Computed values

Task: estimate the PET-OMat-S (machine-learned potential) result for PtFe8Ni [Cmmm].
Answer: Voigt–Reuss–Hill shear modulus 38.45 GPa, E_Hill 107.0 GPa, ν_H 0.391, polycrystalline P-wave velocity 4.718 km/s, S-wave velocity of the polycrystalline material 1.994 km/s and Debye temperature from elastic wave velocities 292.9 K

Task: estimate the SevenNet-l3i5 (machine-learned potential) result for NiCo3Fe8 [C2/m].
Answer: Voigt–Reuss–Hill shear modulus 82.23 GPa, E_Hill 223.4 GPa, highest zone-center phonon frequency of the computed cell 302.1 cm⁻¹, ν_H 0.358, polycrystalline P-wave velocity 6.777 km/s and S-wave velocity of the polycrystalline material 3.183 km/s

Q: What does r2SCAN+D3(BJ) give for Ga2In2SSe3 [Pm]?
A: The Voigt–Reuss–Hill shear modulus is 16.59 GPa, the E_Hill is 41.53 GPa and the ν_H is 0.252.

Q: What does MACE-MPA-0 (machine-learned potential) give for Tl2LaRbBr6 [R3]?
A: The Voigt–Reuss–Hill shear modulus is 2.73 GPa, the E_Hill is 7.52 GPa, the stiffness matrix element C11 is 15.50 GPa, the stiffness matrix element C12 is 11.05 GPa, the stiffness matrix element C13 is 7.79 GPa and the stiffness matrix element C33 is 10.72 GPa.

Task: estimate the PET-OMat-S (machine-learned potential) result for Mg4SnTe4Se [Cm].
Answer: Voigt–Reuss–Hill shear modulus 6.92 GPa, E_Hill 19.29 GPa, highest zone-center phonon frequency of the computed cell 280.5 cm⁻¹, E_mix (ref. Mg4SnTe5 and Mg4SnSe5, both Imm2) 0.758 meV atom⁻¹, ν_H 0.394 and polycrystalline P-wave velocity 3.212 km/s

Task: estimate the PET-OMat-S+D3(BJ) (machine-learned potential) result for AgCuSc2Ba2Se6 [Pm].
Answer: Voigt–Reuss–Hill shear modulus 23.68 GPa, E_Hill 61.04 GPa, highest zone-center phonon frequency of the computed cell 257.7 cm⁻¹, E_mix (ref. BaScCuSe3 and BaScAgSe3, both P21/m) 8.014 meV atom⁻¹, ν_H 0.289 and polycrystalline P-wave velocity 3.760 km/s

Q: What does PET-OMat-S (machine-learned potential) give for Ga2AlLa3Mg3Si3 [C2]?
A: The Voigt–Reuss–Hill shear modulus is 20.72 GPa, the E_Hill is 55.37 GPa, the ν_H is 0.337, the polycrystalline P-wave velocity is 4.424 km/s, the S-wave velocity of the polycrystalline material is 2.196 km/s and the Debye temperature from elastic wave velocities is 254.9 K.

Task: estimate the EAM (force field) result for CuNi5Co4 [Cm].
Answer: Voigt–Reuss–Hill shear modulus 70.11 GPa, E_Hill 184.6 GPa, ν_H 0.316, polycrystalline P-wave velocity 5.427 km/s, S-wave velocity of the polycrystalline material 2.814 km/s and Debye temperature from elastic wave velocities 420.2 K

Task: estimate the GGA-PBEsol result for Rb2H2Te [C2/c].
Answer: Voigt–Reuss–Hill shear modulus 4.28 GPa, E_Hill 11.55 GPa, ν_H 0.350, polycrystalline P-wave velocity 2.351 km/s and S-wave velocity of the polycrystalline material 1.130 km/s

Q: What does MACE-MPA-0 (machine-learned potential) give for CdAuNiSr [R3m]?
A: The Voigt–Reuss–Hill shear modulus is 19.47 GPa, the E_Hill is 51.32 GPa, the stiffness matrix element C11 is 89.61 GPa, the stiffness matrix element C12 is 47.40 GPa, the stiffness matrix element C13 is 24.12 GPa and the stiffness matrix element C33 is 65.11 GPa.

Q: What does PET-MAD-S 1.6 (machine-learned potential) give for Al2Ga2N3P [Cmm2]?
A: The Voigt–Reuss–Hill shear modulus is 94.77 GPa, the E_Hill is 237.3 GPa, the ν_H is 0.252, the Vickers hardness (empirical model) is 14.31 GPa, the polycrystalline P-wave velocity is 8.180 km/s and the S-wave velocity of the polycrystalline material is 4.709 km/s.

Task: estimate the SevenNet-l3i5+D3(BJ) (machine-learned potential) result for Ba2CaB2Se4S2 [P-1].
Answer: Voigt–Reuss–Hill shear modulus 13.93 GPa, E_Hill 36.96 GPa, highest zone-center phonon frequency of the computed cell 844.5 cm⁻¹, E_mix (ref. Ba2CaB2S6 and Ba2CaB2Se6, both C2/m) -2.339 meV atom⁻¹, ν_H 0.326 and polycrystalline P-wave velocity 3.589 km/s

Task: estimate the r²SCAN result for Mg3ZnS4 [P-43m].
Answer: Voigt–Reuss–Hill shear modulus 16.46 GPa, E_Hill 41.56 GPa, stiffness matrix element C11 52.75 GPa, stiffness matrix element C12 17.27 GPa and stiffness matrix element C44 15.67 GPa

Q: What does PET-OMat-S (machine-learned potential) give for Pt2Zr2Sr [I4/mmm]?
A: The Voigt–Reuss–Hill shear modulus is 35.73 GPa, the E_Hill is 94.90 GPa, the stiffness matrix element C11 is 148.9 GPa, the stiffness matrix element C12 is 70.87 GPa, the stiffness matrix element C13 is 68.77 GPa and the stiffness matrix element C33 is 119.3 GPa.

Task: estimate the MACE-MPA-0 (machine-learned potential) result for Al4RhIr [C2/m].
Answer: Voigt–Reuss–Hill shear modulus 82.41 GPa, E_Hill 213.8 GPa, ν_H 0.297, polycrystalline P-wave velocity 6.029 km/s, S-wave velocity of the polycrystalline material 3.240 km/s and Debye temperature from elastic wave velocities 444.7 K

Task: estimate the GGA-PBEsol result for NaTlSe2 [P-6m2].
Answer: Voigt–Reuss–Hill shear modulus 9.81 GPa, E_Hill 26.32 GPa, stiffness matrix element C11 33.22 GPa, stiffness matrix element C12 20.90 GPa, stiffness matrix element C13 22.83 GPa and stiffness matrix element C33 58.22 GPa

Task: estimate the GGA-PBEsol result for SnHfS4 [Pnc2].
Answer: Voigt–Reuss–Hill shear modulus 28.07 GPa, E_Hill 75.50 GPa, highest zone-center phonon frequency of the computed cell 372.6 cm⁻¹, E_mix (ref. SnS2 and HfS2, both Pbcn) 10.66 meV atom⁻¹, ν_H 0.345 and polycrystalline P-wave velocity 4.685 km/s

Task: estimate the PET-OMat-S (machine-learned potential) result for NiZrGe [P63mc].
Answer: Voigt–Reuss–Hill shear modulus 81.60 GPa, E_Hill 204.9 GPa, stiffness matrix element C11 253.2 GPa, stiffness matrix element C12 103.0 GPa, stiffness matrix element C13 87.78 GPa and stiffness matrix element C33 203.4 GPa

Task: estimate the PET-OMAD-S (machine-learned potential) result for Bi3Ag4Zn4Sb [I4mm].
Answer: Voigt–Reuss–Hill shear modulus 14.31 GPa, E_Hill 40.09 GPa, stiffness matrix element C11 84.73 GPa, stiffness matrix element C12 44.91 GPa, stiffness matrix element C13 67.23 GPa and stiffness matrix element C33 105.0 GPa

Q: What does PET-OMAD-S (machine-learned potential) give for RuLuLiH6 [F-43m]?
A: The Voigt–Reuss–Hill shear modulus is 37.74 GPa, the E_Hill is 96.45 GPa, the stiffness matrix element C11 is 116.6 GPa, the stiffness matrix element C12 is 50.22 GPa, the stiffness matrix element C44 is 41.13 GPa and the ν_H is 0.278.

Task: estimate the MACE-MPA-0 (machine-learned potential) result for Ga3AlMg2O8 [R-3m].
Answer: Voigt–Reuss–Hill shear modulus 77.35 GPa, E_Hill 200.6 GPa, stiffness matrix element C11 293.2 GPa, stiffness matrix element C12 116.8 GPa, stiffness matrix element C13 88.29 GPa and stiffness matrix element C33 305.6 GPa

Task: estimate the GGA-PBEsol result for InTlSeBr6 [I-4].
Answer: Voigt–Reuss–Hill shear modulus 4.85 GPa, E_Hill 13.42 GPa, highest zone-center phonon frequency of the computed cell 213.9 cm⁻¹, ν_H 0.383, polycrystalline P-wave velocity 2.161 km/s and S-wave velocity of the polycrystalline material 0.942 km/s

Task: estimate the PET-OMAD-S (machine-learned potential) result for AlIn3P2Sb2 [Cmm2].
Answer: Voigt–Reuss–Hill shear modulus 23.73 GPa, E_Hill 62.08 GPa, ν_H 0.308, Vickers hardness (empirical model) 3.583 GPa, polycrystalline P-wave velocity 4.151 km/s and S-wave velocity of the polycrystalline material 2.185 km/s

Task: estimate the PET-OMat-S (machine-learned potential) result for LaY3Sb2Se2 [Pm].
Answer: Voigt–Reuss–Hill shear modulus 33.35 GPa, E_Hill 85.26 GPa, highest zone-center phonon frequency of the computed cell 179.0 cm⁻¹, E_mix (ref. La2SbSe and Y2SbSe, both R-3m) 5.960 meV atom⁻¹, ν_H 0.278 and polycrystalline P-wave velocity 4.268 km/s

Task: estimate the PET-MAD-S 1.6 (machine-learned potential) result for BeK2RbCsAs2 [R3m].
Answer: Voigt–Reuss–Hill shear modulus 5.62 GPa, E_Hill 15.11 GPa, highest zone-center phonon frequency of the computed cell 791.9 cm⁻¹, E_mix (ref. Cs2K2BeAs2 and Rb2K2BeAs2, both R-3m) 4.837 meV atom⁻¹, ν_H 0.344 and polycrystalline P-wave velocity 2.870 km/s

Q: What does SevenNet-0+D3(BJ) (machine-learned potential) give for Pb2RuFeNb2Li2 [P-4m2] (m/n superlattice, m = 1, n = 1)?
A: The Voigt–Reuss–Hill shear modulus is 28.81 GPa, the E_Hill is 80.93 GPa, the ν_H is 0.404, the polycrystalline P-wave velocity is 4.159 km/s, the S-wave velocity of the polycrystalline material is 1.666 km/s and the Debye temperature from elastic wave velocities is 225.7 K.

Task: estimate the SevenNet-l3i5 (machine-learned potential) result for Ag3Cd2 [Immm].
Answer: Voigt–Reuss–Hill shear modulus 10.15 GPa, E_Hill 29.15 GPa, ν_H 0.435, polycrystalline P-wave velocity 3.059 km/s, S-wave velocity of the polycrystalline material 1.035 km/s and Debye temperature from elastic wave velocities 130.9 K

Task: estimate the HSE result for Ag2PbMnCl6 [R-3].
Answer: Voigt–Reuss–Hill shear modulus 8.11 GPa, E_Hill 22.46 GPa, stiffness matrix element C11 50.61 GPa, stiffness matrix element C12 29.26 GPa, stiffness matrix element C13 25.75 GPa and stiffness matrix element C33 36.50 GPa

Task: estimate the SevenNet-0 (machine-learned potential) result for Ag5Sc [C2/m].
Answer: Voigt–Reuss–Hill shear modulus 17.57 GPa, E_Hill 49.20 GPa, ν_H 0.400, polycrystalline P-wave velocity 3.470 km/s, S-wave velocity of the polycrystalline material 1.416 km/s and Debye temperature from elastic wave velocities 180.6 K

Task: estimate the MACE-MPA-0 (machine-learned potential) result for Cr3V2Ti3 [Immm].
Answer: Voigt–Reuss–Hill shear modulus 39.81 GPa, E_Hill 108.8 GPa, ν_H 0.367, polycrystalline P-wave velocity 5.610 km/s, S-wave velocity of the polycrystalline material 2.573 km/s and Debye temperature from elastic wave velocities 359.4 K

Task: estimate the PET-OMAD-S (machine-learned potential) result for V2Ta4C3 [P3m1].
Answer: Voigt–Reuss–Hill shear modulus 101.0 GPa, E_Hill 263.7 GPa, stiffness matrix element C11 426.4 GPa, stiffness matrix element C12 115.6 GPa, stiffness matrix element C13 136.4 GPa and stiffness matrix element C33 403.6 GPa

Q: What does MACE-MPA-0 (machine-learned potential) give for NbN [Fm-3m] (keeping the HfN lattice)?
A: The Voigt–Reuss–Hill shear modulus is 54.55 GPa, the E_Hill is 151.6 GPa, the stiffness matrix element C11 is 438.0 GPa, the stiffness matrix element C12 is 123.3 GPa, the stiffness matrix element C44 is 21.71 GPa and the ν_H is 0.389.
When unstrained NbN (Fm-3m) is measured, the shear modulus is 165 GPa (Voigt average of elastic constants measured by neutron scattering), the Young's modulus is 400 GPa (sound velocity), the C11 is 608 GPa (295 K, neutron scattering), the C12 is 134 GPa (295 K, neutron scattering), the C44 is 117 GPa (295 K, neutron scattering) and the Poisson's ratio is 0.26 (sound velocity).